| Compound | Space group | observed | Functional | Result |
|---|---|---|---|---|
| MnGe | P213 | Sommerfeld coefficient = 16 mJ/(mol K²) | r²SCAN | energy above hull 88 meV/atom; cohesive energy 3.62 eV/atom; states at Fermi level 0.41 per eV per atom; unenhanced Sommerfeld coefficient 1.92 mJ/(mol K²); density 7.40 g/cm³ |
| V2GeC | P63/mmc, hexagonal | Sommerfeld coefficient = 19 mJ/(mol K²) (MAX phase, low-temperature heat capacity), density = 6.5 g/cm³ | r²SCAN | energy above hull 0.0 meV/atom; cohesive energy 5.75 eV/atom; states at Fermi level 0.62 per eV per atom; unenhanced Sommerfeld coefficient 5.84 mJ/(mol K²); density 6.60 g/cm³ |
| Ir2GeSi | Pmn21, orthorhombic | - | r²SCAN | energy above hull 34 meV/atom; cohesive energy 6.22 eV/atom; states at Fermi level 0.50 per eV per atom; unenhanced Sommerfeld coefficient 4.68 mJ/(mol K²); density 13.51 g/cm³; formation energy with spin-orbit coupling -0.496 eV/atom |
| InCr5Se8 | F-43m, cubic | - | r²SCAN | energy above hull 0.0 meV/atom; cohesive energy 3.67 eV/atom; states at Fermi level 0.02 per eV per atom; unenhanced Sommerfeld coefficient 0.7 mJ/(mol K²); density 5.38 g/cm³ |
| LaCu2Ge3 | I4/mmm, tetragonal | - | r²SCAN | energy above hull 70 meV/atom; cohesive energy 4.32 eV/atom; states at Fermi level 0.29 per eV per atom; unenhanced Sommerfeld coefficient 4.14 mJ/(mol K²); density 7.27 g/cm³ |
| Pt5Al2Si | Pbam, orthorhombic | - | r²SCAN | energy above hull 100 meV/atom; cohesive energy 5.85 eV/atom; states at Fermi level 0.37 per eV per atom; unenhanced Sommerfeld coefficient 6.88 mJ/(mol K²); density 15.13 g/cm³; formation energy with spin-orbit coupling -0.784 eV/atom |
| TaNbS4 | P-6m2, hexagonal | - | r²SCAN+rVV10 | energy above hull 7 meV/atom; states at Fermi level 0.42 per eV per atom; unenhanced Sommerfeld coefficient 6.00 mJ/(mol K²); density 5.62 g/cm³; formation energy with spin-orbit coupling -1.212 eV/atom |
| KEu2Cl6 | P-31m | - | r²SCAN+rVV10 | energy above hull 37 meV/atom; cohesive energy 4.09 eV/atom; states at Fermi level 1.04 per eV per atom; unenhanced Sommerfeld coefficient 22.05 mJ/(mol K²); density 3.20 g/cm³ |
| Ac4N3 | R-3m, rhombohedral | - | r²SCAN+rVV10 | energy above hull 0.0 meV/atom; cohesive energy 5.41 eV/atom; states at Fermi level 0.39 per eV per atom; unenhanced Sommerfeld coefficient 6.44 mJ/(mol K²); density 9.16 g/cm³; formation energy with spin-orbit coupling -1.168 eV/atom |
| ScAgAl | P63/mmc, hexagonal | - | r²SCAN | energy above hull 38 meV/atom; cohesive energy 3.87 eV/atom; states at Fermi level 0.61 per eV per atom; unenhanced Sommerfeld coefficient 4.32 mJ/(mol K²); density 5.32 g/cm³ |
| Zr3Rh | I-42m, tetragonal | Zr3Rh (amorphous): density = 7.5 g/cm³ (melt-spun metallic glass, nominal composition); Zr3Rh (amorphous): Sommerfeld coefficient = 6.5 ×10⁻⁴ k_B/K per atom (metallic glass, specific heat) | r²SCAN | energy above hull 1 meV/atom; cohesive energy 6.07 eV/atom; states at Fermi level 1.13 per eV per atom; unenhanced Sommerfeld coefficient 10.68 mJ/(mol K²); density 7.57 g/cm³ |
| HfPdAu | P4/nmm, tetragonal | - | r²SCAN | energy above hull 19 meV/atom; cohesive energy 5.42 eV/atom; states at Fermi level 0.31 per eV per atom; unenhanced Sommerfeld coefficient 2.22 mJ/(mol K²); density 15.18 g/cm³; formation energy with spin-orbit coupling -0.806 eV/atom |
| Sc3ZnN | Pm-3m, cubic | - | r²SCAN | energy above hull 11 meV/atom; cohesive energy 4.77 eV/atom; states at Fermi level 0.23 per eV per atom; unenhanced Sommerfeld coefficient 2.75 mJ/(mol K²); density 4.21 g/cm³ |
| YMg16Al12 | R3m, rhombohedral | - | r²SCAN | energy above hull 12 meV/atom; cohesive energy 2.64 eV/atom; states at Fermi level 0.29 per eV per atom; unenhanced Sommerfeld coefficient 19.4 mJ/(mol K²); density 2.30 g/cm³ |
| Pd7In3 | C2/m, monoclinic | - | r²SCAN | energy above hull 2 meV/atom; cohesive energy 4.13 eV/atom; states at Fermi level 0.28 per eV per atom; unenhanced Sommerfeld coefficient 6.7 mJ/(mol K²); density 11.11 g/cm³ |
| Y2Rh4ZnGe3 | P-4m2, tetragonal | - | r²SCAN | energy above hull 35 meV/atom; cohesive energy 5.19 eV/atom; states at Fermi level 0.64 per eV per atom; unenhanced Sommerfeld coefficient 15.1 mJ/(mol K²); density 8.31 g/cm³ |
| La2PdZn7 | P-4m2 | - | r²SCAN | energy above hull 31 meV/atom; cohesive energy 2.65 eV/atom; states at Fermi level 0.62 per eV per atom; unenhanced Sommerfeld coefficient 14.6 mJ/(mol K²); density 7.23 g/cm³ |
| Hf2Ti | Pnma, orthorhombic | - | r²SCAN | energy above hull 33 meV/atom; cohesive energy 5.78 eV/atom; states at Fermi level 0.86 per eV per atom; unenhanced Sommerfeld coefficient 6.09 mJ/(mol K²); density 10.81 g/cm³; formation energy with spin-orbit coupling 0.019 eV/atom |
| PtIn3Ga | C2/m, monoclinic | - | r²SCAN | energy above hull 105 meV/atom; cohesive energy 3.42 eV/atom; states at Fermi level 0.36 per eV per atom; unenhanced Sommerfeld coefficient 4.25 mJ/(mol K²); density 8.94 g/cm³; formation energy with spin-orbit coupling -0.267 eV/atom |
| Y4Ag2InGa | R-3m, rhombohedral | - | r²SCAN | energy above hull 10 meV/atom; cohesive energy 3.94 eV/atom; states at Fermi level 0.59 per eV per atom; unenhanced Sommerfeld coefficient 11.04 mJ/(mol K²); density 6.43 g/cm³ |
| SrPtAl3 | I4mm, tetragonal | - | r²SCAN | energy above hull 65 meV/atom; cohesive energy 4.38 eV/atom; states at Fermi level 0.40 per eV per atom; unenhanced Sommerfeld coefficient 4.70 mJ/(mol K²); density 5.82 g/cm³; formation energy with spin-orbit coupling -0.719 eV/atom |
| Ti5Au6Al | Immm, orthorhombic | - | r²SCAN | energy above hull 49 meV/atom; cohesive energy 4.41 eV/atom; states at Fermi level 0.57 per eV per atom; unenhanced Sommerfeld coefficient 16.1 mJ/(mol K²); density 11.87 g/cm³; formation energy with spin-orbit coupling -0.486 eV/atom |
| Ca2RhO3 | Immm, orthorhombic | - | r²SCAN | energy above hull 89 meV/atom; cohesive energy 5.37 eV/atom; states at Fermi level 0.17 per eV per atom; unenhanced Sommerfeld coefficient 2.34 mJ/(mol K²); density 4.94 g/cm³ |
| Sc5Pd2Au | I4/mcm, tetragonal | - | r²SCAN | energy above hull 58 meV/atom; cohesive energy 4.66 eV/atom; states at Fermi level 0.82 per eV per atom; unenhanced Sommerfeld coefficient 15.52 mJ/(mol K²); density 6.51 g/cm³; formation energy with spin-orbit coupling -0.699 eV/atom |